Calculations on Al7Zn5 [Pmm2] with r2SCAN meta-GGA yield a formation enthalpy of 0.0 eV atom⁻¹.
Calculations on IrLa2Te [R3m] with r2SCAN+rVV10 yield a DOS at the Fermi level of 0.80 per eV per atom.
Calculations on Rh3Ir3Gd2C2 [R-3m] ((2,2) superlattice) with DFT (PBEsol) yield a volume per atom of 14 A^3/atom.
With DFT (PBEsol), we obtain for Cu2CdSiSSe3 [Cm] (-0.8% uniaxial strain along [100]) a lowest zone-center optical phonon frequency (negative if imaginary) of 46.54 cm⁻¹.
Calculations on GaZn2Pd4Ti [P4/mmm] with r2SCAN meta-GGA yield a ρ × λ (worst axis) of 21.9 ×10⁻¹⁶ Ω m².
With r2SCAN meta-GGA, we obtain for NiFeCr4S8 [F-43m] a solar absorptance at zero transmittance of 67 %, a light transmittance τv of a 10 nm layer of 49 % and an average interband contribution to Im(ε) in the 800–2500 nm range of 12.
With r2SCAN meta-GGA, we obtain for CaVRh2 [P4/mmm] a DOS at the Fermi level of 0.43 per eV per atom.
With r2SCAN meta-GGA, we obtain for TiAl on InAlAs2(001) an areal energy density of the interface of 0.343 J/m2.
Calculations on Si on Ga's site in MgGa2GeN4 [I-42m] with r2SCAN with HSE06 band edges yield an ε(0/+) − Ev of 3.39 eV and an Ec − ε(0/+) of 0.03 eV.
Calculations on IrSc3O7 [C222_1] with r2SCAN meta-GGA yield an energy above hull (E_hull) of 62 meV/atom, an atomization energy per atom of 6.38 eV atom⁻¹, a ρ of 5.89 g/cm³ and a ΔHf (incl. SOC) of -2.839 eV atom⁻¹.
Calculations on C9H7NaO7 [P-1] with r2SCAN+rVV10 yield a volume per atom of 10 A^3/atom. When it is measured, the volume is 10.08 Å³/atom (296 K, diffraction).
Calculations on Co2Rb3Br8 [R-3m] with r2SCAN+U+rVV10 yield a theoretical band gap Eg of the nonmetallic spin channel of 3.04 eV.
Calculations on K2PdSe2 [Cmc21] with r2SCAN+D3(BJ)-ATM yield an average high-frequency dielectric constant of 5.708 and a directionally averaged long-wavelength refractive index of 2.389.
Calculations on Sc2O2Se [Fddd] with r2SCAN meta-GGA yield an electric field gradient (EFG) Vzz at scandium nuclei of 6.31 ×10²¹ V/m², a η of the EFG at Sc of 0.73, a Sc quadrupolar coupling constant CQ (absolute value) of 33.6 MHz, a highest pure quadrupole resonance frequency of scandium of 6.78 MHz, an electric field gradient (EFG) Vzz at oxygen nuclei of 1.44 ×10²¹ V/m² and a η of the EFG at O of 0.34.
With DFT (PBEsol), we obtain for PbU [I4_1/amd] a magnetic moment of 1.4 μB/atom.
Calculations on NpHICl [R3m] with r2SCAN+rVV10 yield a largest on-site spin moment (sphere-integrated) of 3.36 Bohr magnetons.